Computed values

Within GGA-PBEsol, CuPt-type GaInP2 (remark: without LO-TO splitting) is found to have a highest Γ-point phonon frequency of 351 cm^-1. Experiment gives GaInP2 (alloy, F-43m) a highest zone-centre phonon of 372 cm⁻¹ (infrared transmission).
Hg3Cd5Te8 [Cm, No. 8] was studied in Stillinger-Weber (force field) (remark: without LO-TO splitting), where its highest Γ-point phonon frequency equals 200 cm^-1.
YPS4 [I-4, No. 82] was studied in PET-MAD-S 1.6 (machine-learned potential) (remark: without LO-TO splitting), where its highest Γ-point phonon frequency equals 554 cm^-1.
GaIn2N3 [P-3m1, No. 164] (ε_biax = +2% in the (0001) plane) was studied in GFN1-xTB (tight binding) (remark: without LO-TO splitting), where its highest Γ-point phonon frequency equals 349 cm^-1.
Within GGA-PBE, NaI [Fm-3m] (remark: without LO-TO splitting) is found to have a highest Γ-point phonon frequency of 103 cm^-1. In experiments on NaI (Fm-3m), the highest zone-centre phonon is 115 cm⁻¹ (film, far-infrared transmission).
PdAuSnSb [P3m1] was studied in r²SCAN (remark: without LO-TO splitting), where its highest Γ-point phonon frequency equals 180 cm^-1.
AuCu3-type In3Y [Pm-3m, No. 221] (+1% biaxial strain in (001), no Poisson relaxation) was studied in GGA-PBEsol (remark: without LO-TO splitting), where its highest Γ-point phonon frequency equals 161 cm^-1.
Within GGA-PBEsol, half-Heusler FeNbSb (remark: without LO-TO splitting) is found to have a highest Γ-point phonon frequency of 271 cm^-1.
Within GGA-PBEsol, chalcopyrite CuGaSe2 [I-42d] (remark: without LO-TO splitting) is found to have a highest Γ-point phonon frequency of 243 cm^-1. In the lab, CuGaSe2 (I-42d) shows a highest zone-centre phonon of 273 cm⁻¹ (chalcopyrite, single crystal, E mode, Raman).
AlGa2As3 [I-4m2, No. 119] was studied in GFN1-xTB (tight binding) (remark: without LO-TO splitting), where its highest Γ-point phonon frequency equals 334 cm^-1.
Within r²SCAN, alpha-Na2S2 (remark: without LO-TO splitting) is found to have a highest Γ-point phonon frequency of 478 cm^-1. Measurements on Na2S2 (P63/mmc) find a highest zone-centre phonon of 450 cm⁻¹ (powder, Raman).
Within PET-OMAD-S (machine-learned potential), D022 Al3Ti (at 3 gigapascals) (remark: without LO-TO splitting) is found to have a highest Γ-point phonon frequency of 351 cm^-1.
Within PET-OMAD-S (machine-learned potential), AlMoB MAB phase (remark: without LO-TO splitting) is found to have a highest Γ-point phonon frequency of 753 cm^-1.
3R β-CuSCN was studied in r2SCAN+rVV10 (remark: without LO-TO splitting), where its highest Γ-point phonon frequency equals 2197 cm^-1. Measurements on it find a highest zone-centre phonon of 2173 cm⁻¹ (3-layer polytype, powder, Raman).
Within PET-OMAD-S (machine-learned potential), MgPb2S2Se [P-3m1, No. 164] (remark: without LO-TO splitting) is found to have a highest Γ-point phonon frequency of 242 cm^-1.
B2 LuAu [Pm-3m] (+3% biaxial strain in the (001) plane) was studied in PBE+D3(BJ) (remark: without LO-TO splitting), where its highest Γ-point phonon frequency equals 86 cm^-1.